- defect stannite In₂HgTe₄: vdW-DF3-opt2 G (polycrystalline average) 13.9 GPa, polycrystalline Young's modulus E 35.8 GPa, effective isotropic Poisson ratio 0.289, C11 40.3 GPa, C12 26.4 GPa, C13 20.9 GPa; vs experiment: C11 43.1 GPa (defect stannite, single crystal, 77 K, ultrasonic), C12 25.4 GPa (defect stannite, single crystal, 77 K, ultrasonic), C13 21.8 GPa (defect stannite, single crystal, ultrasonic pulse superposition)
- CsCl-type AgLa: HSEsol G (polycrystalline average) 21.8 GPa, polycrystalline Young's modulus E 58.1 GPa, effective isotropic Poisson ratio 0.330, C11 79.4 GPa, C12 45.7 GPa, C13 45.7 GPa; vs experiment: C11 60.3 GPa (270 K, elastic constant measurement), C12 43.2 GPa (270 K, elastic constant measurement)
- MnWO4 (P2/c): RPBE G (polycrystalline average) 32.8 GPa, polycrystalline Young's modulus E 88.3 GPa, effective isotropic Poisson ratio 0.347, C11 164 GPa, C12 50.6 GPa, C13 81.8 GPa
- C15 TaV2 (Fd-3m): BEEF-vdW G (polycrystalline average) 36.9 GPa, polycrystalline Young's modulus E 104 GPa, effective isotropic Poisson ratio 0.412, C11 260 GPa, C12 167 GPa, C13 167 GPa; vs experiment: shear modulus 47.8 GPa (10 K, resonant ultrasound spectroscopy), Poisson's ratio 0.375 (300 K, resonant ultrasound spectroscopy); TaV2 (alloy, Im-3m): Young's modulus 143.8 GPa (295 K, resonant ultrasound spectroscopy)
- alpha-quartz-type GaAsO4 (P3121): optB86b-vdW G (polycrystalline average) 21.4 GPa, polycrystalline Young's modulus E 53.9 GPa, effective isotropic Poisson ratio 0.259, C11 53.6 GPa, C12 22.4 GPa, C13 24.4 GPa; vs experiment: C11 59.3 GPa (by Brillouin spectroscopy, on a single crystal), C12 21.1 GPa (single crystal, Brillouin spectroscopy)
- fluorite EuF₂: PBE+D3 G (polycrystalline average) 29.7 GPa, polycrystalline Young's modulus E 77.9 GPa, effective isotropic Poisson ratio 0.312, C11 114 GPa, C12 46.8 GPa, C13 46.8 GPa; vs experiment: shear modulus 30.79 GPa (fluorite, single crystal, 300 K, Hill average of single-crystal constants, ultrasonic pulse), Poisson's ratio 0.294 (fluorite, single crystal, 300 K, Hill average of single-crystal constants, ultrasonic pulse), C11 121.6 GPa (fluorite, single crystal, 77 K, ultrasonic), C12 50.1 GPa (fluorite, single crystal, 77 K, ultrasonic)
- WAl₆Ca₄O₁₆ (I-43m, cubic): BEEF-vdW G (polycrystalline average) 35.6 GPa, polycrystalline Young's modulus E 93.0 GPa, effective isotropic Poisson ratio 0.307, C11 107 GPa, C12 67.2 GPa, C13 67.2 GPa
- Al₅Y₃O₁₂ garnet: revPBE G (polycrystalline average) 98.9 GPa, polycrystalline Young's modulus E 246 GPa, effective isotropic Poisson ratio 0.243, C11 285 GPa, C12 96.8 GPa, C13 96.8 GPa; vs experiment: shear modulus 112 GPa (garnet, single crystal, average from measured elastic constants, Brillouin scattering), Young's modulus 290 GPa (garnet, ceramic), Poisson's ratio 0.25 (single crystal), C11 334 GPa (garnet, single crystal, 300 K), C12 113 GPa (cubic)
- fluorite-type SrCl2 (Fm-3m): optB86b-vdW G (polycrystalline average) 14.6 GPa, polycrystalline Young's modulus E 38.8 GPa, effective isotropic Poisson ratio 0.331, C11 73.9 GPa, C12 20.4 GPa, C13 20.4 GPa; vs experiment: shear modulus 14.34 GPa (fluorite, 300 K, Hill average of single-crystal constants, pulse ultrasonic elastic constants), Poisson's ratio 0.327 (fluorite, single crystal, 298 K, isotropic Hill average from single-crystal elastic constants, Brillouin scattering), C11 68 GPa (fluorite, single crystal, 300 K, ultrasonic), C12 16.4 GPa
- PbFCl-type BaClF: LDA G (polycrystalline average) 22.8 GPa, polycrystalline Young's modulus E 60.3 GPa, effective isotropic Poisson ratio 0.321, C11 88.5 GPa, C12 33.6 GPa, C13 45.8 GPa; vs experiment: C11 71.9 GPa (sound velocities), C12 28.2 GPa (sound velocities), C13 31.9 GPa (sound velocities)
- C15 Mo₂Zr (Fd-3m, cubic): HSEsol G (polycrystalline average) 69.9 GPa, polycrystalline Young's modulus E 189 GPa, effective isotropic Poisson ratio 0.355, C11 297 GPa, C12 177 GPa, C13 177 GPa; vs experiment: shear modulus 66.1 GPa (longitudinal and transverse sound velocities)
- Ge: revTPSS G (polycrystalline average) 49.0 GPa, polycrystalline Young's modulus E 118 GPa, effective isotropic Poisson ratio 0.208, C11 115 GPa, C12 43.8 GPa, C13 43.8 GPa; vs experiment: shear modulus 54.8 GPa, Young's modulus 128 GPa, Poisson's ratio 0.27 (diamond, 300 K), C11 128.53 GPa (single crystal, 293 K, high purity), C12 47.9 GPa (single crystal, 293 K, ultrasonic)
- orthorhombic FeGdO₃: PBE0 G (polycrystalline average) 89.7 GPa, polycrystalline Young's modulus E 233 GPa, effective isotropic Poisson ratio 0.299, C11 300 GPa, C12 143 GPa, C13 143 GPa
- La3S4 (I-43d): optB88-vdW G (polycrystalline average) 31.5 GPa, polycrystalline Young's modulus E 83.3 GPa, effective isotropic Poisson ratio 0.324, C11 122 GPa, C12 57.8 GPa, C13 57.8 GPa
- alpha-AgGaO2 (R-3m): HSE06 G (polycrystalline average) 48.8 GPa, polycrystalline Young's modulus E 133 GPa, effective isotropic Poisson ratio 0.358, C11 252 GPa, C12 91.8 GPa, C13 75.8 GPa
- Al: revPBE+D3 G (polycrystalline average) 45.1 GPa, polycrystalline Young's modulus E 117 GPa, effective isotropic Poisson ratio 0.294, C11 146 GPa, C12 69.1 GPa, C13 69.1 GPa; vs experiment: shear modulus 26 GPa (fcc), Young's modulus 72 GPa (fcc, 293 K), Poisson's ratio 0.334, C11 108.2 GPa (fcc, single crystal, 298 K), C12 60.41 GPa (single crystal, 300 K)
- zinc-blende HgSe: r²SCAN+D3 G (polycrystalline average) 13.1 GPa, polycrystalline Young's modulus E 36.2 GPa, effective isotropic Poisson ratio 0.385, C11 61.4 GPa, C12 48.2 GPa, C13 48.2 GPa; vs experiment: shear modulus 14.8 GPa (isotropic average of measured elastic constants), Poisson's ratio 0.361 (isotropic average of measured elastic constants), C11 69 GPa (0 K, 10 MHz ultrasonic pulse-echo), C12 44 GPa (300 K)
- beta-K₂SO₄: HSE06+D3 G (polycrystalline average) 19.7 GPa, polycrystalline Young's modulus E 50.1 GPa, effective isotropic Poisson ratio 0.272, C11 69.2 GPa, C12 24.7 GPa, C13 22.7 GPa; vs experiment: shear modulus 17.4 GPa, Young's modulus 44.1 GPa, Poisson's ratio 0.27
- perovskite KMgF3 (Pm-3m): optB86b-vdW G (polycrystalline average) 48.0 GPa, polycrystalline Young's modulus E 118 GPa, effective isotropic Poisson ratio 0.227, C11 137 GPa, C12 39.2 GPa, C13 39.2 GPa; vs experiment: shear modulus 47 GPa (cubic perovskite), Poisson's ratio 0.233 (cubic perovskite, 293 K, Hill average of single-crystal elastic constants, ultrasonic pulse), C11 138.5 GPa (298 K, ultrasonic pulse superposition), C12 44.1 GPa (298 K, ultrasonic pulse superposition)
- hcp Tm: RPBE G (polycrystalline average) 28.8 GPa, polycrystalline Young's modulus E 70.4 GPa, effective isotropic Poisson ratio 0.222, C11 81.9 GPa, C12 26.2 GPa, C13 19.7 GPa; vs experiment: shear modulus 30.4 GPa (hcp, 300 K), Young's modulus 74 GPa (CRC handbook value), Poisson's ratio 0.213 (polycrystal, 295 K), C11 92.5 GPa (ultrasonic velocities at room temperature), C12 33.5 GPa (ultrasonic velocities at room temperature)
- gamma-Ge3N4 (Fd-3m): SCAN G (polycrystalline average) 182 GPa, polycrystalline Young's modulus E 435 GPa, effective isotropic Poisson ratio 0.199, C11 399 GPa, C12 162 GPa, C13 162 GPa; vs experiment: shear modulus 141 GPa (γ, spinel, nanoindentation)
- rutile ZnF2 (P42/mnm): r²SCAN0 G (polycrystalline average) 41.2 GPa, polycrystalline Young's modulus E 111 GPa, effective isotropic Poisson ratio 0.349, C11 142 GPa, C12 110 GPa, C13 100 GPa; vs experiment: shear modulus 39.33 GPa (rutile, 298 K, Hill average of single-crystal constants, ultrasonic pulse), Poisson's ratio 0.334 (rutile, 296 K, Hill average from single-crystal elastic constants, ultrasonic pulse), C11 125.5 GPa, C12 91.8 GPa, C13 83 GPa
- α-PbCsCl₃: rev-vdW-DF2 G (polycrystalline average) 10.3 GPa, polycrystalline Young's modulus E 27.2 GPa, effective isotropic Poisson ratio 0.315, C11 58.0 GPa, C12 7.8 GPa, C13 7.8 GPa; vs experiment: shear modulus 5.67 GPa (cubic perovskite, 323 K, Hill average of single-crystal constants, pulse ultrasonic elastic constants), Poisson's ratio 0.373 (cubic perovskite, single crystal, 323 K, isotropic Hill average from single-crystal elastic constants, ultrasonic pulse)
- antifluorite Be₂B: PBE+D3 G (polycrystalline average) 119 GPa, polycrystalline Young's modulus E 285 GPa, effective isotropic Poisson ratio 0.195, C11 277 GPa, C12 95.5 GPa, C13 95.5 GPa; vs experiment: shear modulus 123 GPa (ceramic, ultrasonic velocity)